{"compound": "Au3IBr", "space_group": "Cmcm", "method": "r²SCAN+D4", "density [g/cm³]": 9.32}
{"compound": "Y2GeTe7", "space_group": "Pm", "method": "r²SCAN+D4", "density [g/cm³]": 6.14, "energy above the convex hull of competing phases [meV atom⁻¹]": 79, "D(E_F) [per eV per atom]": 0.26}
{"compound": "delta-WN", "system": "(11-20) surface, 8.6 Å film", "method": "LDA", "electron work function [eV]": 4.8, "measured": "WN (phase not stated): work function = 5 eV"}
{"compound": "Ti3Ir2Si3", "space_group": "Cmcm, no. 63", "method": "r²SCAN", "cell volume per atom [A^3/atom]": 15}
{"compound": "Sr2NH", "space_group": "R-3m, no. 166", "method": "vdW-DF-cx", "cell volume per atom [A^3/atom]": 19}
{"compound": "ZrGa2", "space_group": "Cmmm, no. 65", "method": "PBEsol", "electronic DOS in a window of about ±0.2 eV centered on the Fermi energy [states/eV per atom]": 0.348}
{"compound": "MoCu", "space_group": "P4/nmm", "method": "PBEsol", "lowest optical phonon frequency at Γ (imaginary shown as negative) [cm⁻¹]": 75.07}
{"compound": "ordered Ga0.75Al0.25P", "space_group": "P3m1, no. 156", "method": "PBEsol", "bulk modulus K [GPa]": 85}
{"compound": "Eu3In2C2", "space_group": "I4/mmm, no. 139", "method": "r²SCAN", "density [g/cm³]": 6.65, "cohesive energy E_c [eV atom⁻¹]": 4.08, "D(E_F) [per eV per atom]": 0.66}
{"compound": "La3SbO3F3", "space_group": "R3m, no. 160", "method": "r²SCAN+rVV10", "magnetization M [Bohr magnetons per atom]": 0.0}
{"compound": "ordered Ga0.5Al0.5Sb", "space_group": "R3m, no. 160", "method": "HSE06", "theoretical electronic band gap [eV]": 1.1}
{"compound": "Cs2(NO2)Cl", "space_group": "Pmm2, no. 25", "method": "HSE06+D3", "theoretical E_g (direct) [eV]": 4.08, "density [g/cm³]": 3.85, "energy above the convex hull of competing phases [meV atom⁻¹]": 26}
{"compound": "LiYO2", "space_group": "R-3m", "method": "r²SCAN", "density [g/cm³]": 4.35, "energy above the convex hull of competing phases [meV atom⁻¹]": 106, "cohesive energy E_c [eV atom⁻¹]": 5.91, "measured": "LiYO2 (phase not stated): density = 4.12 g/cm³"}
{"compound": "double perovskite Cs2AgInBr6", "method": "an optimally tuned hybrid (PBE-based, with a spin-orbit correction)", "theoretical optimally tuned hybrid-functional separation between the lowest direct gap and the fundamental gap [eV]": 0.00}
{"compound": "FeSe2", "space_group": "Pa-3", "method": "PBEsol", "remark": "without LO-TO splitting", "highest Γ-point phonon frequency [cm⁻¹]": 314}
{"compound": "BaAlSiH", "space_group": "P3m1", "method": "rev-vdW-DF2", "CBM effective mass [m0]": 0.30}
{"compound": "TiTaC", "space_group": "Cmmm, no. 65", "method": "PBE", "cell volume per atom [A^3/atom]": 14}
{"compound": "Ba2ZnO3", "space_group": "Cmcm, no. 63", "method": "DD-r²SCANH with spin-orbit coupling", "theoretical electronic band gap [eV]": 4.2}
{"compound": "hexagonal LiO", "system": "+3% biaxial strain in the (11-20) plane", "method": "PBEsol", "unit-cell edge length a [angstrom]": 3.186, "c-axis length [angstrom]": 7.785, "density [g/cm³]": 2.276, "average distance from each atom to its closest neighbor [angstrom]": 1.793, "d_min(Li–first shell) [angstrom]": 1.969, "longest Li–X distance (X = first-shell neighbor) [angstrom]": 2.241, "measured": "unstrained LiO (hexagonal, P63/mmc): density = 2.31 g/cm³ (298 K); unstrained LiO (P63/mmc): a = 3.164, c = 7.724 Å (diffraction)"}
{"compound": "Pt8Pb", "space_group": "I4/mmm", "method": "r²SCAN", "bulk modulus K [GPa]": 234}
{"compound": "magnesium-doped CuAlO2 with a dopant concentration of 10^16.6 cm⁻³, grown at 880 °C with anion and copper shares of 1 and 1 respectively", "method": "HSE06 defect energies with PBEsol corrections", "log10 of the solid solubility limit in atoms/cm³": 19.18, "dopant chemical potential relative to saturation [eV]": -0.611}
{"compound": "rock-salt YN", "space_group": "Fm-3m", "method": "r²SCAN", "maximum zone-centre phonon frequency ω_max of the modelled cell [cm⁻¹]": 455.3}
{"compound": "CsCl-type CoAl", "system": "+2.25% uniaxial strain along [110]", "method": "PBE", "remark": "doubtful", "mean magnitude of the group velocity on the Fermi surface [10⁵ m/s]": 2.856}
{"compound": "BiSCl", "space_group": "Pnma", "method": "r²SCAN, averaged at 300 K", "average hole effective mass [m0]": 1.48}
{"compound": "ThAu2Be2", "space_group": "I4/mmm", "method": "r²SCAN", "theoretical electronic band gap [eV]": 0.0}
{"compound": "MgGeO2", "space_group": "R-3m, no. 166", "method": "PBE0@PBE", "theoretical electronic band gap [eV]": 2.5}
{"compound": "Sr2MgWO6", "space_group": "Fm-3m, no. 225", "method": "r²SCAN+rVV10", "density [g/cm³]": 6.49, "energy above the convex hull of competing phases [meV atom⁻¹]": 6, "cohesive energy E_c [eV atom⁻¹]": 6.19}
{"compound": "Fr3FeCl5", "space_group": "Cmcm, no. 63", "method": "r²SCAN+U+rVV10", "maximum local magnetic moment [Bohr magnetons]": 3.57, "saturation magnetisation μ_0M_s [T]": 0.00, "energy by which FM order is favored over the best competing order [meV per magnetic atom]": -2}
{"compound": "PtBr4", "space_group": "I-43m", "method": "HSE06", "theoretical electronic band gap [eV]": 1.8}
{"compound": "Tl8Bi2O7", "space_group": "P2, no. 3", "method": "r²SCAN", "formation energy [eV atom⁻¹]": -0.8}
{"compound": "CsCoCl4", "space_group": "P-1, no. 2", "system": "gap: G0W0, wavelength: 589, thickness: 500", "method": "r²SCAN+rVV10", "theoretical E_P at the smallest direct gap [eV]": 0.05}
{"compound": "PbLa4I5", "space_group": "C2/m", "method": "r²SCAN+rVV10", "magnetization M [Bohr magnetons per atom]": 0.0}